* orthorhombic CuInSSe2Zr (Cmcm): DFT-r2SCAN K_0 41 GPa
* RbLuS2 (R-3m): r2SCAN+rVV10 K_0 51 GPa
* tetragonal Pd6SbZn (P4/mmm): DFT-r2SCAN K_0 167 GPa
* orthorhombic IrSiY (Pnma): DFT-r2SCAN K_0 152 GPa
* Hf2WRu (P4/mmm): DFT-PBEsol K_0 201 GPa
* hexagonal Cu4Sc3Si2 (P-62m): DFT-r2SCAN K_0 118 GPa
* tetragonal Au3SiSr (I4mm): DFT-r2SCAN K_0 91 GPa
* monoclinic ordered K0.25Na0.25Li0.5BeSb (C2/m): DFT-PBEsol K_0 38 GPa
* α-Bi2Mg3 (P-3m1): vdW-DF3-opt2 K_0 38 GPa [measured: bulk modulus 37 GPa (trigonal CaAl2Si2-type, 300 K, equation of state fit to powder XRD)]
* Pr2Rh3Si (R-3m): DFT-r2SCAN K_0 142 GPa
* monoclinic AgIn (P21/m): DFT-r2SCAN K_0 65 GPa
* tetragonal AgBiOTe (P4/nmm): DFT-r2SCAN K_0 72 GPa
* tetragonal AlMn2Ta (P4/mmm): DFT-r2SCAN K_0 136 GPa
* hexagonal Ge5Mn6SbZr (P-6m2): DFT-r2SCAN K_0 125 GPa
* monoclinic Al3In4P6Sb (Cm): DFT-PBEsol K_0 70 GPa
* Y2Pd3Si2 (C2/m): DFT-r2SCAN K_0 123 GPa
* rhombohedral AsGeInLi (R-3m): r2SCAN+rVV10 K_0 53 GPa
* zinc-blende SZn (F-43m), r²SCAN-relaxed geometry: AFQMC, under hydrostatic pressure (remark: in a supercell of 8 atoms, carried to the infinite crystal by the RPA) K_0 84 GPa [measured: bulk modulus 78 GPa (cubic, 293 K, polycrystal average from single-crystal data)]
* Ca3Fe2Si3O12 (Ia-3d): RPBE K_0 123 GPa [measured: bulk modulus 157 GPa (andradite, garnet, single crystal, 298 K, adiabatic, 96 mol% andradite)]
* Zr3Ir5 (Cmmm): DFT-r2SCAN K_0 236 GPa
* tetragonal CrCs2H5 (P4/mmm): DFT-r2SCAN K_0 19 GPa
* strontianite (SrCO3) (Pnma): PET-OMat, Reuss's bound at 300 K, on a structure that the potential relaxed and DFT didn't K_0 49 GPa [measured: bulk modulus 59 GPa (strontianite (aragonite type), single crystal, 298 K, adiabatic, from single-crystal stiffnesses, Brillouin spectroscopy)]
* rhombohedral FeLiO3 (R-3): MACE-MPA-0+D3(BJ) (machine-learned potential) K_0 81 GPa
* monoclinic AgCoTe4 (C2/m): r2SCAN+rVV10 K_0 49 GPa